Simulation summary

compound, symmetry, system, theory, remark, result, experimental value
monoclinic CsTaOBr₄, C2, -, SevenNet-0 (machine-learned potential), -, bulk elastic modulus 10 GPa, -
HfTiFeIr, F-43m, -, DFT-PBEsol, -, enthalpy of formation -0.61 eV/atom, -
triclinic C₈H₁₀CoN₄O₆S₂, P1̄, -, r²SCAN+rVV10, -, hull distance 133 meV atom⁻¹; cohesive energy of the solid 4.81 eV/atom; mass per unit volume 2.11 g/cm³, -
monoclinic C₁₄H₁₀N₂O₉Zn, C2/c, -, r²SCAN+rVV10, -, electron effective mass m_n* (density of states) 5.1 m0; effective density of states in the conduction band at 300 K 2.9e+20 cm⁻³; energy separation to the next conduction band 0.00 eV; hole effective mass m_p* 22 m0; m_dh* 17 m0; N_v at 300 K 1.7e+21 cm⁻³, -
orthorhombic SrLaAgSi₃, Fmmm, -, DFT-r2SCAN, -, bulk elastic modulus 74 GPa, -
CoPtCu6, P-6m2, -, PET-OMat-S (machine-learned potential), -, enthalpy of formation 0.04 eV/atom, -
tetragonal EuMoO₄, I4₁/a, -, DFT-r2SCAN, -, "bulk/shear modulus ratio 2.05; longitudinal speed of sound 4.62 km s⁻¹; v_t 2.51 km s⁻¹; average acoustic velocity 2.80 km s⁻¹; θ_D 347 K; κ_ph,min 0.93 W/(m K)", -
Cu2MgSnTe4, I-42m, holes, HSE06+SOC, -, thermopower S with 1e+18 carriers/cm³ at 900 K 296 μV K⁻¹; thermopower S with 1e+19 carriers/cm³ at 900 K 403 μV K⁻¹; thermopower S with 1e+20 carriers/cm³ at 900 K 223 μV K⁻¹; thermopower S with 1e+21 carriers/cm³ at 900 K 87 μV K⁻¹, -
tetragonal LiGdCl₄, I4₁/a, -, DFT-r2SCAN, -, average atomic basin volume of lithium from Bader analysis 3.7 Å3; average atomic basin volume of gadolinium from Bader analysis 16.0 Å3; average atomic basin volume of chlorine from Bader analysis 29.5 Å3, -
PdAgBr6, C2/m, -, rev-vdW-DF2, -, enthalpy of formation -0.44 eV/atom, -
PdNiSn, P42/mmc, -, PET-OMat-S (machine-learned potential), without LO-TO splitting, maximum zone-center phonon frequency (no LO-TO splitting) 262 cm-1, -
non-crystalline Si₀.₉₅Al₀.₀₅O₁.₁₄N₀.₅₆, -, -, r²SCAN+rVV10, a learned potential made the glass, average Born effective charge of Al 2.75 e; average Born effective charge of N -2.09 e; average Born effective charge of O -1.77 e; average Born effective charge of Si 3.21 e, -
4H-SiC, -, substitutional S impurity at the C site complexed with interstitial C (S_C–Cᵢ), DFT-HSE06, -, spin magnetic moment in the +1 charge state 1 μB, -
MnSeF, P3m1, -, r²SCAN+rVV10, -, calculated band gap of the insulating spin channel 1.92 eV, -
orthorhombic TiRuRhPt, Pmmm, -, DFT-r2SCAN, -, titanium 3d occupation number per atom 2.8; DOS-weighted average of E − E_F over occupied Ti 3d states -2.38 eV; ruthenium 4d occupation number per atom 7.3; DOS-weighted average of E − E_F over occupied Ru 4d states -2.42 eV; rhodium 4d occupation number per atom 8.2; DOS-weighted average of E − E_F over occupied Rh 4d states -2.91 eV, -
monoclinic Bi₂MnScO₆, C2/c, -, r²SCAN+U, -, hull distance 33 meV atom⁻¹; mass per unit volume 7.80 g/cm³; energy of formation including the spin-orbit interaction -2.064 eV/atom, -
CaHfN2, R-3m, -, DFT-PBEsol, -, mass per unit volume 8.03 g/cm³; E_hull (compound itself excluded from the hull) -146 meV atom⁻¹, -
tetragonal TaPt₂Al, P4/mmm, -, DFT-HSE06, -, calculated band gap 0.00 eV, -
I-Cu₂WS₄, I4̄2m, substitutional Cl impurity at the S site (Cl_S), r²SCAN+rVV10 with HSE06 band edges, -, "ZPL for capture of a valence-band hole (initial charge state 0) 1.34 eV; lattice reorganization energy λ (h⁺ capture, initial q = 0) 0.21 eV; mean phonon energy of the q → q + 1 hole-capture transition with q = 0 30 meV; Huang–Rhys factor S (lower bound, hole capture, q = 0) 7.1; classical barrier ΔE_b for non-radiative hole capture in the 0 charge state 1.52 eV; emission peak energy for radiative hole capture in charge state 0 1.13 eV", -
tetragonal FePt₂Ni, P4/mmm, +1% biaxial strain parallel to (001), EAM (force field), -, mean atomic volume 12.7 Å³ per atom, -
wurtzite AlN, P6₃mc, -, revPBE+D3, without LO-TO splitting, maximum zone-center phonon frequency (no LO-TO splitting) 731 cm-1, "AlN (F-43m): highest zone-centre phonon 646 cm⁻¹ (film, infrared spectroscopic ellipsometry)"
triclinic Ni₂Ru₂Rh₇, P1̄, -, DFT-r2SCAN, -, magnetisation μ_0M 0.16 T; electron spin polarisation at ε_F -4 %, -
orthorhombic AgPd₂Pt₅, Amm2, -, PET-OMAD-S (machine-learned potential), -, bulk elastic modulus 225 GPa, -
R-3m PtTe(0001) on P63/mmc ScTe(10-10), -, -, r²SCAN+rVV10, -, work of separation 0.49 J/m²; minimum interfacial distance 2.90 Å; contact potential difference V_CPD 1.25 eV, -